Simulation summary

## MgZr3Ti2 [No. 123]
WC results
density of electronic states g(E) within roughly 0.2 eV on either side of the Fermi level: 1.102 states/eV per atom

## Sc2TiZn6 [P6/mmm]
r²SCAN results
g(EF): 0.53 per eV per atom

## Hf3SSeTe4 [No. 156]
vdW-DF-cx results
density of electronic states g(E) within roughly 0.2 eV on either side of the Fermi level: 0.200 states/eV per atom

## La4Ga6O15(110) surface [No. 46], terminated by a half-occupied layer of Ga over O, from the bulk band edges
HSE results
E_vac − E_CBM: 2.25 eV

## In4SeS3 [Pmn21]
HSE results
calculated electronic band gap: 1.49 eV

## ZrMo [No. 74]
r²SCAN results
atomic volume: 18.9 A^3/atom

## Hf4C3 [No. 166]
r²SCAN results
⟨ε2^inter⟩ (800–2500 nm): 24

## Tb2CuGe4O12 [No. 2]
r²SCAN results
remark: 4f levels left out; 4f moments left out
slope of Eg versus pressure: 10.4 meV/GPa
calculated slope of Eg versus the natural logarithm of volume: -0.98 eV
calculated volume deformation potential of the minimum direct band gap: -1.12 eV
logarithmic volume derivative of the magnetic moment: 0.01
bulk modulus of elasticity: 94.5 GPa

## Mg2IrB6 [Pbam]
r²SCAN results
shortest B–B distance: 1.71 Å
first-neighbor distance r(Ir–B): 2.26 Å
first-neighbor distance r(Mg–B): 2.44 Å

## kieserite-type FeSO4·H2O
HSE results
ion-clamped dielectric constant: 2.62
optical index n: 1.62
linear birefringence: 0.077
sub-bandgap reflectance: 0.056
αe: 7.71 Å³ per formula unit
experiment: refractive index 1.623 (szomolnokite, at 589 nm)

## SrPt3Ag2 [No. 191]
r²SCAN results
ρλ figure of merit for c-axis transport: 22.63 10⁻¹⁶ Ω m²

## MgGaBi2 [No. 123]
r2SCAN+rVV10 results
⟨q_Bader⟩(Mg): 1.48 e
⟨q_Bader⟩(Ga): -0.04 e
⟨q_Bader⟩(Bi): -0.72 e

## Sm2O2(CN2) [P-3m1]
HSE results
remark: 4f levels left out
calculated electronic band gap: 5.05 eV

## inverse Heusler Fe2NiGa, Ga_Ni× center, calculated in a cell of 32 atoms
GGA-PBEsol results
density of electronic states g(E) within roughly 0.4 eV on either side of the Fermi level: 0.683 states/eV per atom
near-EF spin polarization: -25.75 %
total magnetic moment per cell: 37.36 μ_B
highest spin magnetic moment among all atomic sites: 2.624 μ_B

## Rb2CrF6 [No. 225]
HSE results
calculated minimum direct energy gap: 3.38 eV

## pyrochlore Lu2Ti2O7 [Fd-3m], +0.5% biaxial strain in the (001) plane
r²SCAN results
calculated minimum direct energy gap: 3.080 eV

## gallium arsenide [No. 136]
GFN1-xTB (tight binding) results
atomic volume: 25.4 A^3/atom
experiment: GaAs (F-43m): volume 22.59 Å³/atom (diffraction)

## Cu2TiTeS2(0001) surface [No. 164]
r²SCAN results
work function Φ: 5.54 eV

## yttrium oxyfluoride [No. 62], N_O center
r2SCAN with HSE06 band edges results
300 K emission peak width (FWHM) for capture of a CBM electron by the 0 charge state: 0.71 eV

## SrTiO3(100) (Pm-3m) on ScPtSb(100) (F-43m), fit 2
r2SCAN+rVV10 results
ideal work of separation: 1.21 J m-2
shortest nearest-neighbor distance across the interface: 2.07 Å
interface dipole (ID): -0.465 eV

## ZnMnSi4O10 [No. 130]
r2SCAN+U shifted to the HSE06 gap results
long-wavelength limit of the optical refractive index n∞: 1.62
ion-clamped dielectric constant: 2.64
index of refraction at 589 nm: 1.64
optical anisotropy Δn in the long-wavelength limit: 0.005
refractive-index anisotropy at 589 nm: 0.006
Abbe's number: 63

## In5GaBi [P4/mmm]
r²SCAN results
number of 4p electrons per gallium atom in filled states: 2.1
Ga 4p-band center vs. EF (occupied states): -3.66 eV
number of 6s electrons per bismuth atom in filled states: 1.8
Bi 6s-band center vs. EF (occupied states): -10.69 eV
number of 6p electrons per bismuth atom in filled states: 3.0
Bi 6p-band center vs. EF (occupied states): -2.89 eV

## ordered Mg0.2Cd0.4Hg0.4S [No. 160], pressure: 6 GPa
HSE results
calculated electronic band gap: 1.59 eV

## Ba2TmInSe5 [No. 36], calculated at 300 K
r2SCAN+rVV10 results
median velocity of phonons carrying heat along the best-conducting direction: 1.3 km/s
median lifetime of heat-carrying phonons along the direction of highest thermal conductivity: 11 ps

## scandium [No. 194]
r²SCAN results
small-sphere absorption in water over the 400–700 nm range: 21 μm²/μm³
small-sphere absorption in water over the 700–1350 nm range: 6.1 μm²/μm³

## YScWO6 [No. 163], valence-band holes
r2SCAN with spin–orbit coupling results
(PF/τ)_max (300 K): 24 ×10¹⁰ W/(m K² s)
(PF/τ)_max (600 K): 30 ×10¹⁰ W/(m K² s)
(PF/τ)_max (900 K): 29 ×10¹⁰ W/(m K² s)

## CoPt4Cu7 [No. 10]
MACE-MPA-0 (machine-learned potential) results
Voigt–Reuss–Hill shear modulus: 58.28 GPa
modulus of elasticity (Hill average): 157.3 GPa
maximum phonon frequency at Γ (simulation cell): 211.9 1/cm
energy of mixing ΔE_mix (reference states: Co5Cu7 and Pt5Cu7, both in space group Cmmm): -30.05 meV per atom
ν_VRH: 0.349
polycrystalline longitudinal elastic wave velocity vl: 4.342 km/s

## SnGeSi [No. 164], under +5.4% shear between [11-20] and [1-100]
HSE results
lowest Γ-point phonon frequency excluding acoustic modes (imaginary reported as negative): 43.86 1/cm

## CeMnI6 [No. 162]
r2SCAN+U+rVV10 results
⟨μ_spin(Mn)⟩ including induced moments: 5 μ_B

## TlSrFe2Cl8 [No. 12]
r2SCAN+U+rVV10 results
net magnetic moment μ: 0.75 μB/atom

## Ca8Bi3Sb3 [C2]
r2SCAN+rVV10 results
C46: -2.1 GPa

## Mg2Fe6Ni6As7(10-10) surface [No. 174]
r²SCAN results
surface energy per unit area: 1.01 J m-2